Calculated properties

[PBEsol+DMFT] Mn3P (space group Cmcm): linear specific heat coefficient γ = 58.40 mJ/(mol K²) [measured: Mn3P (I-4): Sommerfeld coefficient = 104 mJ/(mol K²)]
[a learned potential, harmonic, at constant volume, without any electrons' part, on a structure that the potential relaxed and DFT didn't] Pd5YAs (space group P4/mmm): constant-volume heat capacity CV at 298 K (MLIP, harmonic approximation) = 166.6 J/(mol K)
[r2SCAN with the coupling to phonons] beryllium (Be) (space group R-3m), spin-orbit: if heavy: γ (r2SCAN, with SOC correction if any) = 0.14 mJ/(mol K²) [measured: Be (P63/mmc): Sommerfeld coefficient = 0.17 mJ/(mol K²) (from the heat capacity)]
[r2SCAN] YCoIn4Ga (space group P4/mmm): ΔE_hull = 55 meV per atom, cohesive energy = 3.34 eV/atom, D(EF) = 0.35 per eV per atom, bare electronic specific heat coefficient γ = 5.81 mJ/(mol K²), mass density = 7.63 g/cc
[PBEsol+DMFT] Ta3TiB4 (space group Pmm2): linear specific heat coefficient γ = 4.272 mJ/(mol K²)
[PBEsol+DMFT] Ni8Sb (001) (space group I4/mmm), 3.6 Å film: linear specific heat coefficient γ = 237.96 mJ/(mol K²)
[r2SCAN] Ru2TcHf3 (space group P4/mmm): ΔE_hull = 2 meV per atom, cohesive energy = 7.09 eV/atom, D(EF) = 0.33 per eV per atom, bare electronic specific heat coefficient γ = 4.68 mJ/(mol K²), mass density = 13.65 g/cc, formation energy with SOC = -0.775 eV/atom
[r2SCAN+rVV10] PaLa3Cs4Se8 (space group R-3m): ΔE_hull = 12 meV per atom, cohesive energy = 4.72 eV/atom, D(EF) = 0.40 per eV per atom, bare electronic specific heat coefficient γ = 14.9 mJ/(mol K²), mass density = 5.36 g/cc, formation energy with SOC = -1.948 eV/atom
[r2SCAN] SnInY4N2 (space group P-6m2): ΔE_hull = 118 meV per atom, cohesive energy = 5.22 eV/atom, D(EF) = 0.43 per eV per atom, bare electronic specific heat coefficient γ = 8.08 mJ/(mol K²), mass density = 6.10 g/cc, formation energy with SOC = -1.254 eV/atom
[PBEsol+DMFT] WTi2Ge2 (space group P4/mbm): linear specific heat coefficient γ = 4.350 mJ/(mol K²)
[r2SCAN] Ag3Ca4F12 (space group Im-3): ΔE_hull = 82 meV per atom, cohesive energy = 4.50 eV/atom, D(EF) = 0.79 per eV per atom, bare electronic specific heat coefficient γ = 35.5 mJ/(mol K²), mass density = 3.85 g/cc
[PBEsol] B2 TiRu (space group Pm-3m): coefficient of linear expansion at 300 K averaged over the three principal axes = 6.377 ppm/°C, macroscopic Grüneisen parameter at 300 K = 1.672, heat capacity at constant pressure (300 K) = 46.16 J/(mol K), 298.15 K entropy = 52.36 J/(mol K)